Calculated properties

NiRh<sub>14</sub>Zn in Amm2 was studied in r2SCAN, where its energy above hull equals 41 meV/atom, its cohesive energy equals 5.16 eV/atom, its states at Fermi level equals 1.24 per eV per atom, its unenhanced Sommerfeld coefficient equals 46.7 mJ/(mol K²) and its density equals 11.98 g/cm³.
Mn<sub>3</sub>Pd<sub>5</sub> in Cmmm was studied in r2SCAN, where its energy above hull equals 2 meV/atom, its cohesive energy equals 4.25 eV/atom, its states at Fermi level equals 0.29 per eV per atom, its unenhanced Sommerfeld coefficient equals 5.52 mJ/(mol K²) and its density equals 9.75 g/cm³.
Zr2Ni in C2/m was studied in r2SCAN, where its energy above hull equals 16 meV/atom, its cohesive energy equals 5.63 eV/atom, its states at Fermi level equals 0.95 per eV per atom, its unenhanced Sommerfeld coefficient equals 6.69 mJ/(mol K²) and its density equals 7.10 g/cm³. In experiments on Zr2Ni (I4/mcm), the density is 7.234 g/cm³ (single crystal, 293 K). In experiments on Zr2Ni (I4/mcm), the Sommerfeld coefficient is 18 mJ/(mol K²) (at a low temperature, by calorimetry).
Within r2SCAN, Dy5Pd2In4 in Pbam is found to have an energy above hull of 0.0 meV/atom, a states at Fermi level of 0.60 per eV per atom, an unenhanced Sommerfeld coefficient of 15.5 mJ/(mol K²) and a density of 9.31 g/cm³.
Sc<sub>8</sub>Ni<sub>3</sub> in C2/m was studied in r2SCAN, where its energy above hull equals 12 meV/atom, its cohesive energy equals 4.46 eV/atom, its states at Fermi level equals 0.74 per eV per atom, its unenhanced Sommerfeld coefficient equals 19.2 mJ/(mol K²) and its density equals 4.15 g/cm³.
Sc<sub>5</sub>Ni<sub>2</sub>Au in I4/mcm was studied in r2SCAN, where its energy above hull equals 24 meV/atom, its cohesive energy equals 4.60 eV/atom, its states at Fermi level equals 0.91 per eV per atom, its unenhanced Sommerfeld coefficient equals 17.20 mJ/(mol K²), its density equals 5.88 g/cm³ and its formation energy with spin-orbit coupling equals -0.502 eV/atom.
Within r2SCAN, SrPd<sub>2</sub>Zn<sub>4</sub> in P4<sub>2</sub>/mnm is found to have an energy above hull of 6 meV/atom, a cohesive energy of 2.77 eV/atom, a states at Fermi level of 0.30 per eV per atom, an unenhanced Sommerfeld coefficient of 4.97 mJ/(mol K²) and a density of 7.57 g/cm³.
ZnSiP in Cm was studied in r²SCAN+rVV10, where its energy above hull equals 96 meV/atom, its cohesive energy equals 3.52 eV/atom, its states at Fermi level equals 0.03 per eV per atom, its unenhanced Sommerfeld coefficient equals 0.21 mJ/(mol K²) and its density equals 3.66 g/cm³.
Within r2SCAN, LiLa<sub>2</sub>Pt<sub>4</sub>Si<sub>3</sub> in P-4m2 is found to have an energy above hull of 0.0 meV/atom, a cohesive energy of 5.76 eV/atom, a states at Fermi level of 0.43 per eV per atom, an unenhanced Sommerfeld coefficient of 10.2 mJ/(mol K²), a density of 10.47 g/cm³ and a formation energy with spin-orbit coupling of -1.132 eV/atom.
Within r2SCAN, ScPd<sub>6</sub>Pt in P4/mmm is found to have an energy above hull of 53 meV/atom, a cohesive energy of 4.73 eV/atom, a states at Fermi level of 1.00 per eV per atom, an unenhanced Sommerfeld coefficient of 18.88 mJ/(mol K²), a density of 11.88 g/cm³ and a formation energy with spin-orbit coupling of -0.448 eV/atom.
Po<sub>3</sub>Br in P-1 was studied in r²SCAN+rVV10, where its energy above hull equals 52 meV/atom, its cohesive energy equals 2.35 eV/atom, its states at Fermi level equals 0.04 per eV per atom, its unenhanced Sommerfeld coefficient equals 0.36 mJ/(mol K²), its density equals 8.04 g/cm³ and its formation energy with spin-orbit coupling equals -0.143 eV/atom.
Y4Ag3In2 in C2/m was studied in r2SCAN, where its energy above hull equals 70 meV/atom, its cohesive energy equals 3.72 eV/atom, its states at Fermi level equals 0.61 per eV per atom, its unenhanced Sommerfeld coefficient equals 12.96 mJ/(mol K²) and its density equals 6.88 g/cm³.